{"formula": "RuRhGaSi", "sg": "F-43m, no. 216", "xc": "r2SCAN", "compression modulus [GPa]": 242}
{"formula": "BaSrRhNiO6", "sg": "F-43m, no. 216", "xc": "r2SCAN", "remark": "without LO-TO splitting", "highest optical phonon frequency at Γ [cm-1]": 666}
{"formula": "Na3Sn2ClF6", "sg": "R-3c", "case": "Na vacancy, site 12c at 0 0 0.18", "xc": "r2SCAN with HSE06 band edges", "PL FWHM (300 K, electron capture, initial charge 0) [eV]": 0.75}
{"formula": "Zr3Ti3Sn2", "sg": "P-6m2, no. 187", "xc": "r2SCAN", "cell length a [angstrom]": 6.131, "cell parameter along the c axis [angstrom]": 4.970, "mass density [g/cm3]": 6.720, "mean NN distance [angstrom]": 3.040}
{"formula": "KH2PO3S", "sg": "Cm, no. 8", "case": "evaluated at temperature T = 300 K", "xc": "r2SCAN", "intragranular κ_lat along the a axis (grain size 100 nm) [W m-1 K-1]": 1.2, "intragrain lattice thermal conductivity along b for a grain size of 100 nm [W m-1 K-1]": 1.6, "lattice thermal conductivity κL of an individual 100 nm crystallite along the c axis [W m-1 K-1]": 0.84}
{"formula": "NiCu", "sg": "Amm2, no. 38", "xc": "PBEsol", "E_form [eV per atom]": 0.05}
{"formula": "LaCd5", "sg": "P6/mmm, no. 191", "case": "at the lattice parameters of LaAg5", "xc": "vdW-DF3-opt1", "theoretical E_gap [eV]": 0.00}
{"formula": "Rb3Ce2MgS6", "sg": "C2/m, no. 12", "xc": "r2SCAN+rVV10", "main component Vzz of the EFG tensor at Mg [×10²¹ V/m²]": 0.18, "ηQ(Mg)": 0.12, "magnitude of CQ(Mg) [MHz]": 0.864, "highest Mg NQR frequency [MHz]": 0.258}
{"formula": "Na2SrMg(PO4)2", "sg": "C2/c, no. 15", "case": "evaluated at temperature T = 300 K", "xc": "r2SCAN", "cubic-to-harmonic force ratio in percent at classical thermal displacements": 14, "100 × κC/(κP + κC)": 32}
{"formula": "Cr2NiIr3", "sg": "P-62m", "xc": "r2SCAN", "magnetic moment [μ_B/atom]": 0.00}
{"formula": "Ga2TiS5", "sg": "Pmma, no. 51", "case": "spin polarisation off", "xc": "r2SCAN+rVV10", "average volume per atom [Å³/atom]": 22.2}
{"formula": "RbWSbO6", "sg": "Ima2, no. 46", "xc": "HSE06", "theoretical min. direct gap [eV]": 4.64}
{"formula": "Ca2PtN2", "sg": "I4/mmm, no. 139", "xc": "r2SCAN", "mean Bader effective charge QB of Ca [e]": 1.49, "mean Bader effective charge QB of Pt [e]": -0.07, "mean Bader effective charge QB of N [e]": -1.45}
{"formula": "NbPd14In", "sg": "P4/mmm", "xc": "r2SCAN", "ρ × λ (worst axis) [×10⁻¹⁶ Ω m²]": 13.1}
{"formula": "MnScCr2Se6", "sg": "R3, no. 146", "xc": "r2SCAN", "site-projected magnetic moment of Mn [μB]": 3.94, "site-projected magnetic moment of Sc [μB]": 0.09}
{"formula": "MgCdTeSe", "sg": "Cm, no. 8", "case": "(4,4) superlattice", "xc": "PBEsol", "average volume per atom [Å³/atom]": 24.0}
{"formula": "SrPd3O4", "sg": "Pm-3n", "case": "(100) surface", "xc": "r2SCAN", "specific surface energy [J/m²]": 1.62}
{"formula": "HfZr5GaSb2", "sg": "Amm2, no. 38", "xc": "HISS+SOC", "theoretical E_gap [eV]": 0.00}
{"formula": "CsSbO2", "sg": "C2/c", "case": "(110) surface, ending in Cs over O", "xc": "r2SCAN", "mean tensile surface stress (τ11 + τ22)/2 [N/m]": 0.2}
{"formula": "ScPt12Sn3", "sg": "P4/mmm", "xc": "r2SCAN", "σ_abs/V for a small spherical nanoparticle in water at λ = 400–700 nm [μm²/μm³]": 9.4, "σ_abs/V for a small spherical nanoparticle in water at λ = 700–1350 nm [μm²/μm³]": 2.7}
{"formula": "LaPtSbO6", "sg": "P312", "case": "at 300 K", "xc": "r2SCAN", "median mean free path (MFP) of heat-conducting phonons [nm]": 36, "κ-weighted median phonon speed [km/s]": 2.6, "median relaxation time of heat-carrying phonons [ps]": 14}
{"formula": "Rh2CoAl3", "sg": "P4/mmm, no. 123", "xc": "MACE-MPA-0 (machine-learned potential)", "Hill shear modulus [GPa]": 108.2, "Young's modulus E in the Hill approximation [GPa]": 275.2, "stiffness matrix element C11 [GPa]": 328.6, "stiffness matrix element C12 [GPa]": 132.7, "stiffness matrix element C13 [GPa]": 143.2, "stiffness matrix element C33 [GPa]": 317.3}
{"formula": "erbium phosphate", "sg": "I41/amd, no. 141", "xc": "r2SCAN", "remark": "without LO-TO splitting", "highest optical phonon frequency at Γ [cm-1]": 1065, "measured": "highest zone-centre phonon = 1058 cm⁻¹ (295 K, micro-Raman)"}
{"formula": "WC-type niobium nitride", "case": "shear strain of +1.2% between the [11-20] and [0001] directions", "xc": "HSE06", "lowest optical-branch frequency at the BZ center (negative for an imaginary mode) [cm-1]": 540.0}